Computed values

hybrid DFT (HSE06) run on ordered ZnSe0.2S0.8 in I-4m2, no. 119 finished: net magnetic moment μ = 0.00 Bohr magnetons per atom
B1WC run on Ba2VInAl2S8 in P-42m, no. 111, at the lattice parameters of Sr2VInAl2S8 finished: net magnetic moment μ = 0.14 Bohr magnetons per atom
DFT (r2SCAN) run on Ag2NpO4 in C2/m, no. 12 finished: net magnetic moment μ = 0.00 Bohr magnetons per atom
rev-vdW-DF2 run on NbVI6 in P-31m, no. 162, +1.5% axial strain along [11-20] at fixed cross-section finished: net magnetic moment μ = 0.28 Bohr magnetons per atom
DFT (LDA) run on MnPd9Au2 in P4/mmm, no. 123 finished: net magnetic moment μ = 0.40 Bohr magnetons per atom
DFT (r2SCAN) run on GdCo4B in P6/mmm finished: net magnetic moment μ = 0.42 Bohr magnetons per atom [observed: saturation moment per atom 0.5417 μB (polycrystal, magnetization)]
DFT (r2SCAN) run on strontium cerate in Pnma, no. 62 finished: net magnetic moment μ = 0.00 Bohr magnetons per atom
r²SCAN+rVV10 run on Ba3Mn2S6 in I4/mmm finished: net magnetic moment μ = 0.00 Bohr magnetons per atom
DFT (r2SCAN) run on Ba2NdTaO6 in C2/m (remark: 4f moments left out) finished: net magnetic moment μ = 0.00 Bohr magnetons per atom
DFT (r2SCAN) run on NaCuTe in P4/nmm finished: net magnetic moment μ = 0.00 Bohr magnetons per atom
r²SCAN+U run on YCrTiO5 in Pbam finished: net magnetic moment μ = 0.00 Bohr magnetons per atom
r²SCAN+rVV10 run on cesium tetrabromocuprate in P4/mmm, no. 123 finished: net magnetic moment μ = 0.00 Bohr magnetons per atom
rev-vdW-DF2 run on In2MnHgF6 in Fm-3m, no. 225 finished: net magnetic moment μ = 0.30 Bohr magnetons per atom
r²SCAN+U run on Sr4Sn3VO12 in Fmmm finished: net magnetic moment μ = 0.05 Bohr magnetons per atom
r²SCAN+U+rVV10 run on MnTiCl6 in P-31m finished: net magnetic moment μ = 0.00 Bohr magnetons per atom
DFT (r2SCAN) run on CoPd in Cmcm, no. 63 finished: net magnetic moment μ = 1.20 Bohr magnetons per atom [observed: CoPd (alloy, Fm-3m): saturation moment per atom 1.165 μB (magnetic induction)]
DFT (r2SCAN) run on VIr3In2 in P4/mmm, no. 123 finished: net magnetic moment μ = 0.00 Bohr magnetons per atom
DFT (r2SCAN) run on MoCoAs2 in P63/mmc finished: net magnetic moment μ = 0.00 Bohr magnetons per atom
HSEsol run on ordered RhGe0.5Si0.5Te in P21, no. 4 finished: net magnetic moment μ = 0.00 Bohr magnetons per atom
DFT (r2SCAN) run on ScMnIr in Imma, no. 74 finished: net magnetic moment μ = 0.00 Bohr magnetons per atom
DFT (r2SCAN) run on La2GaSn in P21/m, no. 11 finished: net magnetic moment μ = 0.25 Bohr magnetons per atom
r²SCAN+rVV10 run on BaO3 in Aea2, no. 41 finished: net magnetic moment μ = 0.00 Bohr magnetons per atom
DFT (r2SCAN) run on Tl4PbBi3 in Im-3m, no. 229 finished: net magnetic moment μ = 0.00 Bohr magnetons per atom
DFT (r2SCAN) run on AlB2-type CrB2 in P6/mmm finished: net magnetic moment μ = 0.00 Bohr magnetons per atom